CsBaBr2Cl (space group Pnma, No. 62) / PBE / ρ_calc 3.68 g/cm3 / formation energy with respect to competing phases 18 meV per atom / E_coh per atom 3.54 eV/atom
K2GdReH6 (space group Fm-3m) / r2SCAN / formation energy per atom -0.11 eV/atom
BaIn3Al (space group I4mm, No. 107), wavelength: 250, thickness: 10 / PBEsol / b* -4 / chroma √(a*² + b*²) 4 / solar absorptivity of a planar surface 35 % / light transmittance τv of a layer of thickness 10 nm under daylight illumination 15 % / width of the photon-energy interval showing hyperbolic behaviour 0.00 eV / polarization contrast in reflectance at 250 nm 1 points
LiBF4 (space group Pmn2_1, No. 31) / PBEsol / ρ_calc 2.58 g/cm3; vs measured: LiBF4 (orthorhombic): density = 1.967 g/cm³
OsRhAs2 (space group Pmn2_1, No. 31) / r2SCAN with the coupling to phonons / r2SCAN Sommerfeld coefficient 3.93 mJ/(mol K²)
cristobalite-type BPO4 (space group I-4, No. 82), at 1.5 GPa / PET-OMat-S (machine-learned potential) / mean atomic volume 10.7 Å³ per atom; vs measured: BPO4 (I-4) at ambient pressure: volume = 10.38 Å³/atom (diffraction)
GaGeSe (space group P-3m1) / r2SCAN+rVV10 / ρ_calc 5.10 g/cm3 / formation energy with respect to competing phases 9 meV per atom / E_coh per atom 3.71 eV/atom
KZnAs (space group P63/mmc), +1.5% uniaxial strain along [0001] / PBEsol / strain energy 0.609 meV per atom / uniaxial stress (tension positive) 0.597 GPa